{"compound": "ThCu2Tl2Te4", "space_group": "C2/m, monoclinic", "method": "r²SCAN+rVV10", "electron occupation of the 6s subshell per thallium atom": 1.9, "occupied Tl 6s band center relative to the valence band maximum [eV]": -5.34, "electron occupation of the 6p subshell per thallium atom": 1.0, "electron occupation of the 3d subshell per copper atom": 9.8, "occupied Cu 3d band center relative to the valence band maximum [eV]": -2.29, "electron occupation of the 6d subshell per thorium atom": 2.5}
{"compound": "ZrGaBiO5", "space_group": "C2/c, monoclinic", "method": "r²SCAN shifted to the HSE06 gap with spin–orbit coupling", "direct optical absorption onset E_onset at 1 μm⁻¹ [eV]": 3.20, "theoretical absorption threshold measured from the band-gap energy [eV]": 0.44, "direct optical absorption onset E_onset at 10 μm⁻¹ [eV]": 3.50, "direct contribution to the absorption coefficient at 589 nm [per μm]": 0.00, "ideal solar cell efficiency η (thickness L = 0.5 μm, direct absorption) [%]": 3.5}
{"compound": "B-tantala", "space_group": "C2/c, monoclinic", "lab value": "Ta2O5 (phase not stated): formation enthalpy = -2100 kJ/mol (298 K)", "method": "GGA-PBEsol", "ΔEf [eV/atom]": -2.89}
{"compound": "GaPtSi", "space_group": "F-43m, cubic", "method": "r²SCAN", "electron occupation of the 3p subshell per silicon atom": 2.6, "centroid of the occupied Si 3p PDOS (EF = 0) [eV]": -4.14}
{"compound": "wurtzite lithium fluoride", "method": "r²SCAN", "max. k_t² [%]": 25.0, "maximum longitudinal piezoelectric coefficient d33 [pC/N]": 31.3, "maximum longitudinal piezoelectric constant e33 [C/m²]": 0.98, "maximum effective transverse piezoelectric coefficient e31,f [C/m²]": 1.04, "g33,max [mV m/N]": 377.6, "maximum energy harvesting figure of merit e31,f²/ε [GPa]": 19.8}
{"compound": "Fe4ZrB2", "space_group": "P42/mnm, tetragonal", "method": "r²SCAN", "saturation magnetic polarisation Js [T]": 1.29, "spin polarization at the Fermi level [%]": 11}
{"compound": "IrPd4In5", "space_group": "P4/mmm", "method": "r²SCAN", "CIELAB lightness L*": 72, "CIELAB a*": 5, "b* coordinate in CIELAB colour space": 2, "colour coordinate C* (CIELAB)": 5}
{"compound": "V4ZrB2", "space_group": "Cmmm, orthorhombic", "method": "r²SCAN", "Zr 4d PDOS at EF (states/eV/Zr atom)": 0.26, "V 3d PDOS at EF (states/eV/V atom)": 0.73, "B 2p PDOS at EF (states/eV/B atom)": 0.078}
{"compound": "a-Al2O3", "system": "C_O, ⟨…⟩ over sites", "method": "HSE", "remark": "this method failed its lab check; a learned potential made the glass", "trap level Et − Ev (1-/2-) [eV]": 4.34, "trap depth Ec − Et (1-/2-) [eV]": 1.12, "trap level Et − Ev (2+/0) [eV]": 2.85, "trap depth Ec − Et (2+/0) [eV]": 2.62, "trap level Et − Ev (1+/1-) [eV]": 2.98, "trap depth Ec − Et (1+/1-) [eV]": 2.48}
{"compound": "AlRh2", "space_group": "Cmcm, orthorhombic", "method": "r²SCAN", "imaginary dielectric function ε2 (interband only) at 0.5 eV": 73, "imaginary dielectric function ε2 (interband only) at 0.75 eV": 66, "imaginary dielectric function ε2 (interband only) at 1 eV": 51, "imaginary dielectric function ε2 (interband only) at 1.25 eV": 44, "imaginary dielectric function ε2 (interband only) at 1.5 eV": 37, "imaginary dielectric function ε2 (interband only) at 2 eV": 21}
{"compound": "BiGa2As", "space_group": "P-4m2, tetragonal", "method": "HSE", "theoretical Eg (with SOC) [eV]": 0.00}
{"compound": "CuAsSe", "space_group": "Pnma, orthorhombic", "lab value": "CuAsSe (Pbcn): volume = 21.29 Å³/atom (diffraction)", "method": "r²SCAN", "atomic volume [A^3/atom]": 21.4}
{"compound": "β-trilithium phosphate", "system": "Cu_Li, 2a (0, 0.16, 0)", "method": "HSE", "trap level Et − Ev (1+/0) [eV]": 2.56, "donor ionization energy (1+/0) [eV]": 5.45, "trap level Et − Ev (0/2-) [eV]": 7.41, "trap depth Ec − Et (0/2-) [eV]": 0.60}
{"compound": "V3WMo4", "space_group": "P4/mmm", "method": "r²SCAN", "V 3d PDOS at EF (states/eV/V atom)": 0.51, "W 5d PDOS at EF (states/eV/W atom)": 0.26, "Mo 4d PDOS at EF (states/eV/Mo atom)": 0.39}
{"compound": "Zr3Mn2Se8", "space_group": "C2/m, monoclinic", "method": "r²SCAN+rVV10", "average Bader volume per Mn atom [Å3]": 12.3, "average Bader volume per Zr atom [Å3]": 13.4, "average Bader volume per Se atom [Å3]": 31.4}
{"compound": "GdSe2S", "space_group": "Cmcm", "method": "r²SCAN+rVV10", "theoretical energy band gap [eV]": 0.00}
{"compound": "Ni3Pt2Mn3Fe8", "space_group": "Amm2, orthorhombic", "method": "SevenNet-0 (machine-learned potential)", "remark": "doubtful: it relaxed to a cell whose proportions differ from the given one's by over 8%", "ΔEf [eV/atom]": -0.01}
{"compound": "defect chalcopyrite cadmium indium telluride", "space_group": "I-4, tetragonal", "system": "p-type transport", "method": "HSE06 with spin–orbit coupling", "absolute Seebeck coefficient S(T = 900 K) at doping level N = 1e+18 cm⁻³ [μV/K]": 624, "absolute Seebeck coefficient S(T = 900 K) at doping level N = 1e+19 cm⁻³ [μV/K]": 427, "absolute Seebeck coefficient S(T = 900 K) at doping level N = 1e+20 cm⁻³ [μV/K]": 242, "absolute Seebeck coefficient S(T = 900 K) at doping level N = 1e+21 cm⁻³ [μV/K]": 93}
{"compound": "CaVC2O6", "space_group": "R-3, rhombohedral", "method": "r²SCAN+U", "linear pressure coefficient of Eg [meV/GPa]": -32.9, "theoretical dE_g/d ln V [eV]": 3.13, "theoretical derivative of the smallest direct gap with respect to ln V [eV]": 2.82, "normalized volume derivative of the magnetic moment, (V/M)(dM/dV)": 0.01, "B [GPa]": 95.3}
{"compound": "CuPt3Y4", "space_group": "Pmm2, orthorhombic", "method": "r²SCAN", "plasma energy [eV]": 4.32, "√⟨v_F²⟩ [×10⁵ m/s]": 4.96, "bulk resistivity × electron mean free path [×10⁻¹⁶ Ω m²]": 14.1, "ωp,min [eV]": 2.98, "max. plasma freq. [eV]": 5.18, "product of bulk resistivity and mean free path (ρ0λ) along the optimal axis [×10⁻¹⁶ Ω m²]": 10.2}
{"compound": "U3Pb2Se8", "space_group": "C2/m, monoclinic", "method": "r²SCAN+rVV10", "g(EF) [per eV per atom]": 0.39}
{"compound": "cerium fluorosulfide (CeSF)", "space_group": "P4/nmm, tetragonal", "method": "r²SCAN+U and PBEsol+U", "strongest infrared line wavenumber [cm⁻¹]": 181, "intensity of the strongest IR band [km/mol]": 1050, "total infrared absorption intensity [km/mol]": 1540, "frequency of the highest polar LO mode [cm⁻¹]": 394}
{"compound": "SnTlLiBr4", "space_group": "P21/m, monoclinic", "method": "r²SCAN+rVV10", "average Bader volume per Li atom [Å3]": 3.6, "average Bader volume per Tl atom [Å3]": 32.0, "average Bader volume per Sn atom [Å3]": 24.4, "average Bader volume per Br atom [Å3]": 37.4}
{"compound": "HfIr3(111) (Pm-3m) deposited on Ar(111) (Fm-3m)", "method": "r²SCAN+rVV10", "remark": "this method failed a lab check: work of separation", "work of separation [J/m2]": 0.205}